DFT results

Q: What does r2SCAN give for tetragonal Sc9HfIn2 (space group No. 123)?
A: The ρλ along the worst axis is 52.9 ×10⁻¹⁶ Ω m² and the current spin polarization is -5 %.

Q: What does r2SCAN give for Mg2Ag4In3 (space group R-3m)?
A: The wavelength at the reflectance minimum is 660 nm and the reflectance at the dip minimum is 64 %.

Task: estimate the r2SCAN result for tetragonal Gd2VO4(AsO4) (space group No. 119) (evaluated at temperature T = 300 K).
Answer: median mean free path of heat carriers 46 nm, median group velocity of heat-carrying phonons 3.0 km/s and median relaxation time τ of the heat carriers 13 ps

Task: estimate the r²SCAN+rVV10 result for tetragonal Ba2AuBi5 (space group No. 107).
Answer: per-atom electron population of the occupied Ba(5p) states 6.0, DOS-weighted average of E − EF over occupied Ba 5p states -13.81 eV, per-atom electron population of the occupied Au(5d) states 9.7, DOS-weighted average of E − EF over occupied Au 5d states -4.57 eV, per-atom electron population of the occupied Bi(6s) states 1.9 and DOS-weighted average of E − EF over occupied Bi 6s states -10.79 eV

Task: estimate the r²SCAN+rVV10 result for triclinic NbH10C4OS2Cl3 (space group No. 1).
Answer: per-atom electron population of the occupied O(2p) states 4.5, occupied O 2p band centre relative to the VBM -2.90 eV, per-atom electron population of the occupied S(3p) states 3.9, occupied S 3p band centre relative to the VBM -2.54 eV, per-atom electron population of the occupied Cl(3p) states 5.4 and occupied Cl 3p band centre relative to the VBM -2.27 eV

Experimentally, BiCuOSe (P4/nmm) has a bulk modulus of 83 GPa (powder, synchrotron XRD in diamond anvil cell).
Q: What does r2SCAN give for BiCuOSe (space group P4/nmm)?
A: The slope of Eg versus pressure is 38.7 meV/GPa, the calculated band gap volume deformation potential is -3.27 eV, the calculated hydrostatic deformation potential of the lowest direct gap (dE/d ln V) is -5.33 eV and the B is 84.6 GPa.

Task: estimate the r²SCAN+rVV10 with HSE06 band edges result for Te-site I in tetragonal ordered Ba0.5Ca0.5Te2 (space group No. 125).
Answer: charge-state transition level (0/1-) referenced to the VBM 0.32 eV and charge-state transition level (0/1-) under the CBM 0.53 eV

Q: What does r²SCAN+rVV10 give for monoclinic CaEuBr4 (space group No. 10)?
A: The hull distance is 37 meV atom⁻¹, the energy of cohesion is 4.03 eV per atom and the density ρ is 4.19 g/cm3.

Task: estimate the r2SCAN result for a chemically disordered alloy of Sc0.125Y0.875VO4 (space group No. 141).
Answer: E_f -3.27 eV per atom

Task: estimate the r2SCAN result for cubic Cu6ZnO8 (space group No. 225).
Answer: volume 12.2 Å³ per atom

Q: What does PET-MAD-S 1.6 (machine-learned potential) give for orthorhombic Au3Cu5 (space group No. 65)?
A: The lowest Γ-point phonon frequency excluding acoustic modes (imaginary reported as negative) is 62.26 cm-1.

Task: estimate the r²SCAN+rVV10 result for triclinic NaGdCl4 (space group No. 2) (evaluated at temperature T = 300 K).
Answer: wavenumber below which modes carry 50% of the heat in a polycrystal with 100 nm grains 37 cm-1 and wavenumber below which modes carry 90% of the heat in a polycrystal with 100 nm grains 179 cm-1